Holmium (Ho)'s ionization energy is 6.02 eV. The element erbium (Er) has an ionization energy of 6.11 eV. The ionization energy of the thulium (Tm) atom is 6.18 eV. The element ytterbium (Yb) has an ionization energy of 6.25 eV.